At the PBEsol+DMFT level, ZnTi2O4 (Fd-3m) shows a Sommerfeld constant of 20.293 mJ/(mol K²).

According to DFT-r2SCAN, ReGe2 (C2/m) has a formation energy relative to the convex hull of 34 meV per atom, a cohesive energy (E_coh) of 5.07 eV per atom, a density of states at the Fermi level of 0.38 per eV per atom, an unrenormalized Sommerfeld coefficient γ0 of 2.70 mJ/(mol K²), a theoretical density of 11.4 g/cm^3 and a SOC-corrected formation energy of 0.055 eV per atom. When ReGe2 (phase not stated) is measured, the formation enthalpy is -8.37 kJ/mol (vapor-tension measurements).

At the DFT-r2SCAN level, Pd8AlSn2 (Immm) shows a formation energy relative to the convex hull of 58 meV per atom, a cohesive energy (E_coh) of 4.43 eV per atom, a density of states at the Fermi level of 0.29 per eV per atom, an unrenormalized Sommerfeld coefficient γ0 of 7.6 mJ/(mol K²), a theoretical density of 10.38 g/cm^3 and a SOC-corrected formation energy of -0.526 eV per atom.

According to PBEsol+DMFT, Co4IrNiAl2 (Cmmm) has a Sommerfeld constant of 64.264 mJ/(mol K²).

According to PBEsol+DMFT, Ni7Hg (Fm-3m) has a Sommerfeld constant of 138.96 mJ/(mol K²).

According to DFT-r2SCAN, spinel Tm2CdS4 has a Cv(50 K) of 50.4 J/(mol K), a Cv(100 K) of 102.9 J/(mol K), a Cv(200 K) of 148.4 J/(mol K), a Cv(298 K) of 161.7 J/(mol K), a Cv(600 K) of 171.5 J/(mol K) and a Cv(1000 K) of 173.6 J/(mol K).

At the PBEsol+DMFT level, VReTe4 (Cm) (at a pressure of 4 GPa) shows a Sommerfeld constant of 6.984 mJ/(mol K²).

At the DFT-r2SCAN level, La2Ni5Cu5 (Pmmm) shows a formation energy relative to the convex hull of 0.0 meV per atom, a cohesive energy (E_coh) of 4.43 eV per atom, a density of states at the Fermi level of 0.38 per eV per atom, an unrenormalized Sommerfeld coefficient γ0 of 10.7 mJ/(mol K²) and a theoretical density of 8.46 g/cm^3.

According to r²SCAN+rVV10, La3TiSb5 (P63/mcm) has a formation energy relative to the convex hull of 0.0 meV per atom, a cohesive energy (E_coh) of 4.69 eV per atom, a density of states at the Fermi level of 0.31 per eV per atom, an unrenormalized Sommerfeld coefficient γ0 of 6.57 mJ/(mol K²), a theoretical density of 7.16 g/cm^3 and a SOC-corrected formation energy of -1.193 eV per atom.

At the DFT-r2SCAN level, Mn5Ru6Ga (Cmmm) shows a formation energy relative to the convex hull of 12 meV per atom, a cohesive energy (E_coh) of 4.91 eV per atom, a density of states at the Fermi level of 0.51 per eV per atom, an unrenormalized Sommerfeld coefficient γ0 of 14.5 mJ/(mol K²) and a theoretical density of 9.82 g/cm^3.

According to DFT-r2SCAN, Ba2In3Ge (Pmm2) has a formation energy relative to the convex hull of 45 meV per atom, a cohesive energy (E_coh) of 3.13 eV per atom, a density of states at the Fermi level of 0.40 per eV per atom, an unrenormalized Sommerfeld coefficient γ0 of 5.70 mJ/(mol K²) and a theoretical density of 5.65 g/cm^3.

At the DFT-r2SCAN level, ScMg5Pd6 (P2/m) shows a formation energy relative to the convex hull of 2 meV per atom, a cohesive energy (E_coh) of 3.85 eV per atom, a density of states at the Fermi level of 0.42 per eV per atom, an unrenormalized Sommerfeld coefficient γ0 of 12.0 mJ/(mol K²) and a theoretical density of 6.91 g/cm^3.

At the r²SCAN+rVV10 level, BiSbSe3 (Pnma) shows an entropy of lattice vibrations at 50 K of 43.0 J/(mol K), an entropy of lattice vibrations at 100 K of 100.5 J/(mol K), an entropy of lattice vibrations at 200 K of 177.0 J/(mol K), an entropy of lattice vibrations at 298 K of 225.0 J/(mol K), an entropy of lattice vibrations at 600 K of 311.0 J/(mol K) and an entropy of lattice vibrations at 1000 K of 374.0 J/(mol K).

According to r²SCAN+U+rVV10, TiF (R-3m) has a formation energy relative to the convex hull of 289 meV per atom, a density of states at the Fermi level of 0.14 per eV per atom, an unrenormalized Sommerfeld coefficient γ0 of 0.66 mJ/(mol K²) and a theoretical density of 4.14 g/cm^3.

According to r²SCAN+rVV10, harmonic, at constant volume, Ga3Te4 (P-43m) has a molar heat capacity at constant volume at 298 K (harmonic, r²SCAN) of 169.4 J/(mol K).

At the PBEsol+DMFT level, MoSi2-type Ti2Pd (I4/mmm) (strained +1.5% in shear between [100] and [001]) shows a Sommerfeld constant of 5.091 mJ/(mol K²).

According to DFT-r2SCAN, Ba2Sr2PdAu2 (C2/m) has a formation energy relative to the convex hull of 58 meV per atom, a cohesive energy (E_coh) of 3.27 eV per atom, a density of states at the Fermi level of 0.60 per eV per atom, an unrenormalized Sommerfeld coefficient γ0 of 9.94 mJ/(mol K²), a theoretical density of 6.18 g/cm^3 and a SOC-corrected formation energy of -0.607 eV per atom.

At the DFT-r2SCAN level, YScSn (I4/mmm) shows a formation energy relative to the convex hull of 0.0 meV per atom, a cohesive energy (E_coh) of 4.56 eV per atom, a density of states at the Fermi level of 0.62 per eV per atom, an unrenormalized Sommerfeld coefficient γ0 of 4.41 mJ/(mol K²), a theoretical density of 5.25 g/cm^3 and a SOC-corrected formation energy of -0.763 eV per atom.

According to DFT-r2SCAN, Ag3Sn with Pt on 4 of 18 Ag sites and Al on 1 of 6 Sn sites (remark: it fails the test of stability) has a relative volume of formation of -5.73 %, a formation energy of -0.155 eV/atom and a decomposition energy (compound minus competing phases) of 0.12 eV/atom.

At the DFT-r2SCAN level, CaNiAs (P63/mmc) shows a formation energy relative to the convex hull of 0.0 meV per atom, a cohesive energy (E_coh) of 4.11 eV per atom, a density of states at the Fermi level of 0.63 per eV per atom, an unrenormalized Sommerfeld coefficient γ0 of 4.44 mJ/(mol K²) and a theoretical density of 4.98 g/cm^3.

According to r²SCAN, harmonic, LaNiO3 (R-3c) has a phonon entropy at 298 K calculated with r2SCAN of 109.0 J/(mol K), a highest zone-centre mode frequency from r²SCAN, neglecting LO–TO splitting of 564 1/cm, a wavenumber of the largest imaginary mode at the r²SCAN level (written as negative, 0 if absent) of 0 1/cm, a lowest Γ-point optical phonon frequency (r2SCAN, negative if imaginary) of 43 1/cm, a mean phonon wavenumber at the r²SCAN level of 298 1/cm and a zero-point energy (ZPE) calculated with r2SCAN of 55.5 meV per atom.

At the DFT-r2SCAN level, Sc11Ga4Al9 (Cmmm) shows a formation energy relative to the convex hull of 57 meV per atom, a cohesive energy (E_coh) of 4.18 eV per atom, a density of states at the Fermi level of 0.36 per eV per atom, an unrenormalized Sommerfeld coefficient γ0 of 20.4 mJ/(mol K²) and a theoretical density of 3.72 g/cm^3.

According to DFT-r2SCAN, CdO (F-43m) has an entropy of lattice vibrations at 50 K of 9.0 J/(mol K), an entropy of lattice vibrations at 100 K of 22.0 J/(mol K), an entropy of lattice vibrations at 200 K of 42.4 J/(mol K), an entropy of lattice vibrations at 298 K of 58.2 J/(mol K), an entropy of lattice vibrations at 600 K of 90.2 J/(mol K) and an entropy of lattice vibrations at 1000 K of 115.0 J/(mol K). When CdO (Fm-3m) is measured, the standard entropy is 54.8 J/(mol K) (298.15 K, evaluated compilation).

At the PBEsol+DMFT level, Ni7Pt2 (P-31m) shows a Sommerfeld constant of 124.92 mJ/(mol K²).

According to PBEsol+DMFT, Ru4Ir3RhCo2 (C2) has a Sommerfeld constant of 35.08 mJ/(mol K²).

According to DFT-r2SCAN, Ti4Pd5Cu (P4/mmm) has a formation energy relative to the convex hull of 83 meV per atom, a cohesive energy (E_coh) of 4.79 eV per atom, a density of states at the Fermi level of 0.58 per eV per atom, an unrenormalized Sommerfeld coefficient γ0 of 13.7 mJ/(mol K²) and a theoretical density of 8.59 g/cm^3.

At the DFT-r2SCAN level, Sr3Cr2O8 (R-3m) shows a formation energy relative to the convex hull of 0.0 meV per atom, a density of states at the Fermi level of 0.20 per eV per atom, an unrenormalized Sommerfeld coefficient γ0 of 6.2 mJ/(mol K²) and a theoretical density of 4.57 g/cm^3.

According to DFT-r2SCAN, La3Ag4Al4 (Immm) has a formation energy relative to the convex hull of 55 meV per atom, a cohesive energy (E_coh) of 3.79 eV per atom, a density of states at the Fermi level of 0.75 per eV per atom, an unrenormalized Sommerfeld coefficient γ0 of 19.5 mJ/(mol K²) and a theoretical density of 6.11 g/cm^3.

According to DFT-r2SCAN, La3CuAu (Cmcm) has a formation energy relative to the convex hull of 64 meV per atom, a cohesive energy (E_coh) of 4.20 eV per atom, a density of states at the Fermi level of 0.86 per eV per atom, an unrenormalized Sommerfeld coefficient γ0 of 10.15 mJ/(mol K²), a theoretical density of 7.92 g/cm^3 and a SOC-corrected formation energy of -0.391 eV per atom.

At the DFT-r2SCAN level, MgPdGa3 (P21/c) shows a formation energy relative to the convex hull of 78 meV per atom, a cohesive energy (E_coh) of 3.17 eV per atom, a density of states at the Fermi level of 0.30 per eV per atom, an unrenormalized Sommerfeld coefficient γ0 of 3.50 mJ/(mol K²) and a theoretical density of 6.55 g/cm^3.

According to DFT-r2SCAN, CuAu4Si (P4/mmm) has a formation energy relative to the convex hull of 98 meV per atom, a cohesive energy (E_coh) of 3.64 eV per atom, a density of states at the Fermi level of 0.38 per eV per atom, an unrenormalized Sommerfeld coefficient γ0 of 5.46 mJ/(mol K²), a theoretical density of 13.79 g/cm^3 and a SOC-corrected formation energy of 0.057 eV per atom.

At the DFT-r2SCAN level, Hf3TiPd2 (P4mm) shows a formation energy relative to the convex hull of 11 meV per atom, a cohesive energy (E_coh) of 5.82 eV per atom, a density of states at the Fermi level of 0.59 per eV per atom, an unrenormalized Sommerfeld coefficient γ0 of 8.28 mJ/(mol K²), a theoretical density of 11.95 g/cm^3 and a SOC-corrected formation energy of -0.490 eV per atom.